V2Ru3In intermetallic [P4/mmm] was studied in r2SCAN, where its calculated band gap Eg equals 0.00 eV.
A (11-20)-oriented surface of LaIrZn intermetallic [P-6m2] (6.5 Å film) was studied in PET-OMat-S (machine-learned potential), where its surface energy γ equals 1.02 J m-2.
Within HSE06, Ce4CBr2Cl3 [C2/m] is found to have a calculated band gap Eg of 0.00 eV.
Within r2SCAN, BaS2 [Immm] is found to have a calculated minimum direct band gap of 1.703 eV.
Within r²SCAN+U, cerium hafnium molybdenum oxide (CeHf2MoO8) [Cmmm] is found to have a zz component of the Hf electric-field-gradient tensor in its principal axis system of 21.5 ×10²¹ V/m², an electric field gradient asymmetry η at the hafnium nucleus of 0.05, an absolute value of the nuclear quadrupole coupling constant of hafnium of 1751 MHz, a highest NQR transition frequency for Hf of 375 MHz, a zz component of the Mo electric-field-gradient tensor in its principal axis system of -17.6 ×10²¹ V/m² and an electric field gradient asymmetry η at the molybdenum nucleus of 0.14.
Within r2SCAN, calcium copper aluminum germanide (CaCuAlGe2) [I-4m2] is found to have a CIELAB lightness of 75, an a* of 0.00, a colour coordinate b* of -4 and a C* (CIELAB color) of 4.
Within r²SCAN+U, rubidium lithium molybdenum fluoride (Rb2LiMoF6) [Fm-3m] is found to have a zz component of the Rb electric-field-gradient tensor in its principal axis system of 0.00 ×10²¹ V/m², a zz component of the Li electric-field-gradient tensor in its principal axis system of 0.00 ×10²¹ V/m², a zz component of the Mo electric-field-gradient tensor in its principal axis system of 0.00 ×10²¹ V/m², a zz component of the F electric-field-gradient tensor in its principal axis system of 8.00 ×10²¹ V/m² and an electric field gradient asymmetry η at the fluorine nucleus of 0.00.
Fe2(SeO3)3 [P6_3/m] was studied in HSE06, where its magnitude of the largest Fe magnetic moment within atomic spheres equals 4.00 μ_B.
Within r2SCAN, Sc2Rh5AgB2 [P4/mbm] is found to have an occupation n_2p per B atom of 2.4 and an EF-referenced center of mass of the occupied B 2p partial DOS of -4.36 eV.
Mo on the Ca site (Mo_Ca) in powellite (CaMoO4) (in the growth that favours it most) was studied in r²SCAN with HSE06 band edges (remark: further charges may be stable), where its defect formation energy at mid-gap equals 1.40 eV.
Ag3ZrF7 [Cm] was studied in SevenNet-0 (machine-learned potential) (remark: without LO-TO splitting), where its highest-frequency Γ mode without LO–TO splitting equals 514 cm^-1.
calcium nickel ruthenium boride (CaNiRuB2) [I-4m2] was studied in r2SCAN, where its worst-axis ρ0λ equals 315 ×10⁻¹⁶ Ω m².
Within r2SCAN, hafnium titanium nickel germanide (Hf2TiNi4Ge4) [Immm] is found to have an interband contribution to ε2 at 0.5 eV of 52, an interband contribution to ε2 at 0.75 eV of 37, an interband contribution to ε2 at 1 eV of 33, an interband contribution to ε2 at 1.25 eV of 30, an interband contribution to ε2 at 1.5 eV of 23 and an interband contribution to ε2 at 2 eV of 22.
Within r2SCAN, Ag4Zn7Ga intermetallic [P-3m1] is found to have a CIELAB lightness of 93, an a* of 0.00, a colour coordinate b* of 1 and a C* (CIELAB color) of 1.
Within r2SCAN, cesium lithium gallium fluoride (Cs2LiGa3F12) [R-3m] is found to have a ΔE_hull of 0.0 meV per atom, a cohesive energy of 4.27 eV per atom and a ρ of 4.43 g/cm³.
Within r2SCAN, lithium platinum hydride (Li2PtH2) [Immm] is found to have a zz component of the Li electric-field-gradient tensor in its principal axis system of -0.05 ×10²¹ V/m², an electric field gradient asymmetry η at the lithium nucleus of 0.66, an absolute value of the nuclear quadrupole coupling constant of lithium of 0.048 MHz, a highest NQR transition frequency for Li of 0.026 MHz, a zz component of the H electric-field-gradient tensor in its principal axis system of 1.35 ×10²¹ V/m² and an electric field gradient asymmetry η at the hydrogen nucleus of 0.03.
Within r2SCAN, La2ZnGa3Al4 intermetallic [P-4m2] is found to have a mean atoms-in-molecules (AIM) charge on La of 1.41 e, a mean atoms-in-molecules (AIM) charge on Zn of -1.05 e, a mean atoms-in-molecules (AIM) charge on Ga of -1.87 e and a mean atoms-in-molecules (AIM) charge on Al of 0.96 e.
Experimentally, unstrained LaSeF (P63/mmc) has a band gap of 2.81 eV (powder, diffuse reflectance). Within LDA, LaSeF [P6_3/mmc] (-1% biaxial strain in the (0001) plane) is found to have a calculated band gap Eg of 1.52 eV.
Within r²SCAN+rVV10, 4H-SnSe2 is found to have an occupation n_5s per Sn atom of 1.3, a barycentre of the filled part of the Sn 5s band referenced to the valence band edge Ev of -7.38 eV, an occupation n_5p per Sn atom of 2.1, an occupation n_4p per Se atom of 4.4 and a barycentre of the filled part of the Se 4p band referenced to the valence band edge Ev of -1.96 eV.
Within r2SCAN, Sc4Ni3Si [Pmm2] is found to have a mean atoms-in-molecules (AIM) charge on Sc of 1.49 e, a mean atoms-in-molecules (AIM) charge on Ni of -1.50 e and a mean atoms-in-molecules (AIM) charge on Si of -1.49 e.
Fr2AgSbBr2Cl4 [I4/mmm] was studied in PET-MAD-S 1.6 (machine-learned potential), where its lowest optical-branch frequency at the BZ center (negative for an imaginary mode) equals 26.25 cm^-1.
Within r2SCAN, a random alloy of GdAl0.375Ga0.625O3 [Pnma] is found to have a heat of mixing of 5.9 meV per atom, an Ω (regular solution model) of 0.126 eV per shared site, a net spin magnetic moment per atom of 0.00 μB/atom, a ρ of 7.88 g/cm³ and an excess volume relative to Vegard's law of 0.2 %.
Within r²SCAN+rVV10, a (100)-oriented surface of Bi2MoO5Cl2 [P2/c] is found to have a surface ionization energy (IE) calculated with a semilocal XC functional of 8.36 eV and a surface electron affinity Eea calculated with a semilocal XC functional of 5.92 eV.
Within r²SCAN+rVV10, Rb6HBr3Cl2 [C2/m] is found to have a density of states effective mass for electrons of 0.89 m0, a conduction band effective density of states Nc at room temperature of 2.1e+19 per cm³, an energy separation to the next conduction band of 0.93 eV, a mh of 28 m0, a hole density-of-states effective mass of 17 m0 and a VB effective density of states at room temperature of 1.8e+21 per cm³.